Simulation summary

Ba2Ag6Ga3 (P-62m, hexagonal) | r2SCAN | λ_dip (reflectance) 410 nm | R at the reflectance dip 54 %
Y3CuSnS7 (P63, hexagonal), holes | r2SCAN+SOC | Seebeck coefficient (1e+18 cm⁻³ doping, 600 K) 659 μV K⁻¹ | Seebeck coefficient (1e+19 cm⁻³ doping, 600 K) 461 μV K⁻¹ | Seebeck coefficient (1e+20 cm⁻³ doping, 600 K) 267 μV K⁻¹ | Seebeck coefficient (1e+21 cm⁻³ doping, 600 K) 89 μV K⁻¹
Cs2NiTe2 (Pbam, orthorhombic) | r2SCAN+rVV10 | crystal density 5.48 g/cm^3 | E_coh 3.15 eV per atom
cubic CaF2(111)/rhombohedral SbI3(0001) | r2SCAN+rVV10 | separation work 0.21 J/m² | shortest film–substrate distance 3.21 Å | interface dipole barrier 0.08 eV
Nb on top of InGaAs2(110) | r2SCAN with HSE06 band edges (remark: this method failed a lab check: a barrier's change between two contacts on one III–V crystal; this method failed a lab check: a barrier's change between two nitrides or other such compounds on Si or Ge) | Schottky barrier to the conduction band -0.09 eV | Schottky barrier to the valence band 0.61 eV
BaPdZn (P-6m2, hexagonal) | r2SCAN | interband imaginary permittivity ε″ at 3 eV 7.8 | interband imaginary permittivity ε″ at 5 eV 2.0
Gd3ZrO (P-4m2, tetragonal), -1.5% axial strain in the [001] direction | r2SCAN (remark: doubtful: the cells may be in different spin or electronic states, so their differences needn't come from the stated change) | volume 23.3 Å3/atom
CaAuZn2Si (I4mm) | HSE06 | volume 19.1 Å3/atom
Cd2GeSe4 (Fmm2, orthorhombic) | r2SCAN | lattice parameter a 8.726 Å | b 8.727 Å | unit-cell edge length c 10.58 Å | crystal density 5.056 g/cm^3 | average nearest-neighbor distance 2.452 Å
Sr5YZn6 (Cmmm, orthorhombic) | r2SCAN | L* 79 | a* coordinate in CIELAB color space -2 | CIELAB b* -4 | chroma (C*ab) 4
Zr(0001)/MoSe2 monolayer contact | r2SCAN+rVV10 (remark: the sheet didn't stay whole) | unrelaxed W_sep 2.43 J/m² | interfacial separation d_int 1.97 Å | work function Φ of the contact 4.33 eV | change in vacuum level upon adsorption of the 2D material 0.0920 eV
a-LaAlO3, Te_Al center, arithmetic mean over sites | HSE06 (remark: this method missed its lab check; a learned potential made the glass) | E_vert(+3→+2) referenced to the valence band maximum 4.10 eV | EC − Et, vertical transition +3 → +2 1.18 eV | E_vert(+2→+1) referenced to the valence band maximum 2.81 eV | EC − Et, vertical transition +2 → +1 2.46 eV | E_vert(0→+1) referenced to the valence band maximum 1.23 eV | EC − Et, vertical transition 0 → +1 4.04 eV
CuTeSe4 (P2/c, monoclinic) | r2SCAN+rVV10 | L* 73 | a* coordinate in CIELAB color space 0.00 | CIELAB b* 2 | chroma (C*ab) 2
CoPt5 (P-62m), (10-10) surface, 8.2 Å film | HSE06 | calculated band gap Eg 0.00 eV
RbNa2Bi (Fm-3m), (110) surface, 16.9 Å film | HSE06 | valence band maximum below the vacuum level 2.92 eV
Ga2Te3 (Cc), Te vacancy, site 4a at 0.13 0.42 0.36 | r2SCAN+rVV10 with HSE06 band edges | full width at half maximum of the emission band at 300 K for hole capture at charge -1 0.29 eV
Si4GeSn3 (Cm), -3% uniaxial strain along [100] | SevenNet-l3i5 (machine-learned potential) | frequency of the lowest Γ-point optical mode (negative values denote imaginary frequencies) 72.29 cm⁻¹
Ba3Mg2As4 (C2/m, monoclinic), (010) surface, 9.1-Å-thick slab | SevenNet-l3i5 (machine-learned potential) | surface energy γ 0.55 J/m²
LaSc0.25In0.75O3/SrHf0.75Sn0.25O3 heterojunction grown on SrHf0.75Sn0.25O3(001) | a dielectric-dependent hybrid+SOC (remark: this method failed a lab check: barrier for electrons) | conduction band offset ΔEc (positive if lower in the first layer) 0.421 eV
YIn(BO3)2 (R-3) | r2SCAN | bulk modulus B0 160 GPa
SrRh2Ga2B (P4/mmm) | r2SCAN | bare Drude plasma energy 3.40 eV | lowest principal unscreened plasma frequency 3.13 eV | lowest plasmon excitation energy 14.44 eV | total solar absorptance of an opaque surface 51 % | luminous transmittance of a 10 nm thick film 36 % | hyperbolic window width 0.00 eV
YScTeO6 (P-31c, trigonal), temperature: 600 K | r2SCAN | phonon frequency below which 50% of the heat is carried 73 cm⁻¹ | phonon frequency below which 90% of the heat is carried 183 cm⁻¹
MgYNi2Si2 (P-3m1, trigonal) | PET-OMat-S (machine-learned potential) (remark: without LO-TO splitting) | ω_max(Γ) 353 cm⁻¹
Dy3WO6(BO3) (P63, hexagonal) | r2SCAN | me* (∥ ab) 3.9 m0 | effective electron mass in the c direction 1.6 m0
ZrCoCu2 (Fmmm) | r2SCAN | bulk modulus B0 164 GPa
Cu2WS4/MoSTe heterobilayer | r2SCAN+rVV10 with HSE06 band edges (remark: this method failed a lab check: barrier for holes) | valence band offset ΔEv (positive if lower in the top layer) 1.555 eV
ordered Mg0.5Zn0.5Pd (P4/mmm, tetragonal) | r2SCAN | optical reflectivity R at 450 nm 53 % | optical reflectivity R at 550 nm 59 % | optical reflectivity R at 633 nm 65 % | optical reflectivity R at 650 nm 67 %
ZrO2 (P4/nmm, tetragonal) | r2SCAN | volume 10.5 Å3/atom [measured: ZrO2 (P21/c): volume 11.73 Å³/atom (298 K, diffraction)]
Mg2Pd3Pt (Cmmm, orthorhombic) | r2SCAN | Pd 4d partial density of states at the Fermi level per eV per Pd atom 0.31 | Pt 5d partial density of states at the Fermi level per eV per Pt atom 0.56
Ba3PBr2 (Fddd, orthorhombic) | r2SCAN+rVV10 | volume 35.8 Å3/atom
TlTa3O6(SeO3)2 (P-3m1, trigonal) | r2SCAN | number of electrons in occupied 6s states per Tl atom 2.0 | VBM-referenced center of mass of the occupied Tl 6s partial DOS -2.19 eV | number of electrons in occupied 6p states per Tl atom 0.4 | VBM-referenced center of mass of the occupied Tl 6p partial DOS -2.00 eV | number of electrons in occupied 5d states per Ta atom 2.3 | VBM-referenced center of mass of the occupied Ta 5d partial DOS -3.77 eV
KZnB3O6 (P-1, triclinic) | r2SCAN | EFG Vzz (K) 2.40 ×10²¹ V/m² | K quadrupolar asymmetry parameter ηQ 0.99 | unsigned quadrupole coupling constant (QCC) of K 3.50 MHz | highest ν_NQR(K) 2.01 MHz | EFG Vzz (Zn) 6.93 ×10²¹ V/m² | Zn quadrupolar asymmetry parameter ηQ 0.38